compound & symmetry & method & result & measured \\
\hline
RbLiHgTe2 & I-4m2 & r2SCAN+rVV10 & calculated direct gap E$_{g}$^dir 1.02 eV; calculated energy gap including spin-orbit interaction 0.83 eV & - \\
KCoNpCl6 & P312 & DFT-HSE06 & calculated direct gap E$_{g}$^dir 2.73 eV & - \\
cobalt(II) hydrogencyanamide & No. 58 & DFT-HSE06 & calculated direct gap E$_{g}$^dir 3.46 eV & - \\
digallium trisulfide & No. 36 & DFT-HSE06 & calculated direct gap E$_{g}$^dir 2.73 eV; calculated energy gap including spin-orbit interaction 2.66 eV & Ga2S3 (Cc): band gap 3.2 eV; Ga2S3 (monoclinic, Cc): band gap 3.05 eV (single crystal, 300 K, thermoreflectance) \\
RbCaPuCl6 & P-31c & r2SCAN+rVV10 & calculated direct gap E$_{g}$^dir 1.12 eV; calculated energy gap including spin-orbit interaction 0.97 eV & - \\
ordered Ba$_{1.5}$Ca$_{0.5}$GeO$_{4}$ & No. 164 & DFT-HSE06 & calculated direct gap E$_{g}$^dir 6.01 eV; calculated energy gap including spin-orbit interaction 6.00 eV & - \\
ordered Mg$_{0.5}$Cd$_{0.5}$O & No. 166 & HSEsol & calculated direct gap E$_{g}$^dir 3.52 eV; calculated energy gap including spin-orbit interaction 3.02 eV; theoretical density 6.44 g cm⁻³; ΔE vs. competing phases 56 meV per atom & - \\
Hg2O2HBr & Cmmm & DFT-HSE06 & calculated direct gap E$_{g}$^dir 2.44 eV; calculated energy gap including spin-orbit interaction 2.05 eV; calculated minimum direct band gap with spin-orbit coupling 2.42 eV & - \\